## Ca5Sb3 (P63/mcm, 16 atoms per cell, diffraction)
Measured results
conventional cell volume: 496.2 Å³

## CdSiAs2 (I-42d, 16 atoms per cell)
Measured results
conventional cell volume: 376.2 Å³

## IrSe2 (Pnma, 24 atoms per cell, diffraction)
Measured results
conventional cell volume: 464.4 Å³

## EuS (NaCl type, Fm-3m, 8 atoms per cell, 298 K)
Measured results
conventional cell volume: 212.8 Å³

## ZrCl3 (β, P63/mcm, 8 atoms per cell)
Measured results
conventional cell volume: 216.5 Å³

## GdFe3B4O12 (P3121, Z = 3, 90 K, diffraction)
Measured results
conventional cell volume: 593.7 Å³

## Li2BeF4 (H1_3 type, R-3, hexagonal axes, 126 atoms per cell)
Measured results
conventional cell volume: 1336 Å³

## TbNi2Ge2 (CeAl2Ga2 type, I4/mmm, 10 atoms per cell)
Measured results
conventional cell volume: 160 Å³

## Hf2SnC (211 MAX phase, hexagonal, P63/mmc, 8 atoms per cell, powder, 300 K, energy-dispersive synchrotron XRD)
Measured results
conventional cell volume: 137.3 Å³

## NbP2O7 (Pa-3, 40 atoms per cell, diffraction)
Measured results
conventional cell volume: 528.1 Å³

## PuAl2 (Fd-3m, 24 atoms per cell, X-ray diffraction)
Measured results
conventional cell volume: 481.5 Å³

## Ba5B4O10F2 (C2/c, 84 atoms per cell, diffraction)
Measured results
conventional cell volume: 1262 Å³

## In3Co (P42/mnm, 16 atoms per cell, diffraction)
Measured results
conventional cell volume: 330.8 Å³

## TcAl12 (WAl12 type, Im-3, Z = 2)
Measured results
conventional cell volume: 426.6 Å³

## K2MnF4 (K2NiF4 type, I4/mmm, Z = 2)
Measured results
conventional cell volume: 231.2 Å³

## BaEr2Se4 (Pnma, Z = 4, 100 K, diffraction)
Measured results
conventional cell volume: 781.7 Å³

## InAgSe2 (I-42d, 16 atoms per cell, diffraction)
Measured results
conventional cell volume: 436.3 Å³

## C (R-3m, hexagonal axes, 6 atoms per cell, diffraction)
Measured results
conventional cell volume: 52.46 Å³

## LiBiPd2O4 (P4/nmm, 16 atoms per cell, diffraction)
Measured results
conventional cell volume: 208 Å³

## Si3N4 (α, P31c, Z = 4)
Measured results
conventional cell volume: 293.6 Å³

## VN (fcc, Fm-3m, Z = 4, 298 K)
Measured results
conventional cell volume: 70.95 Å³

## GdMo6S8 (rhombohedral, R-3, 45 atoms per cell, hexagonal axes)
Measured results
conventional cell volume: 814 Å³

## Cs5Cu3I2Cl6 (Cmcm, 64 atoms per cell, 300 K, diffraction)
Measured results
conventional cell volume: 2167 Å³

## H8C5 (P-421c, 52 atoms per cell, diffraction)
Measured results
conventional cell volume: 383.8 Å³

## KMgH3 (Pm-3m, 5 atoms per cell, 293 K, X-ray powder diffraction)
Measured results
conventional cell volume: 65.35 Å³

## TiFe (A2, Pm-3m, 2 atoms per cell, probably ordered as B2 type)
Measured results
conventional cell volume: 26.2 Å³

## NpPS4 (I41/acd, Z = 16, 296 K, diffraction)
Measured results
conventional cell volume: 2267 Å³

## AuAl2 (fluorite, Fm-3m, 12 atoms per cell, 298 K)
Measured results
conventional cell volume: 216 Å³

## Dy5C2Br9 (P21/c, Z = 4, 293 K, diffraction)
Measured results
conventional cell volume: 1810 Å³

## Rb3CoNCl4O3 (Pnma, 48 atoms per cell, 173 K, diffraction)
Measured results
conventional cell volume: 1168 Å³

## FeTe (P63/mmc, 4 atoms per cell, diffraction)
Measured results
conventional cell volume: 70.67 Å³

## GdPdMg (P-62m, 9 atoms per cell)
Measured results
conventional cell volume: 196.9 Å³